Calculated properties

InRhTi2 (P4/mmm) / r2SCAN / logarithmic derivative of the magnetic moment with respect to volume 1.43 / inverse volume compressibility 130 GPa
RuNi3La4Si4 (P-4m2) / r2SCAN / logarithmic derivative of the magnetic moment with respect to volume 0.44 / inverse volume compressibility 48.3 GPa
In2AgSc3 (P4/mmm) / r2SCAN / logarithmic derivative of the magnetic moment with respect to volume 0.48 / inverse volume compressibility 76.4 GPa
Cr2N (Pbcn) / r2SCAN / logarithmic derivative of the magnetic moment with respect to volume 1.67 / inverse volume compressibility 158 GPa [experimental value: Cr2N (P-31m): bulk modulus 275 GPa (powder, synchrotron X-ray diffraction in a diamond anvil cell)]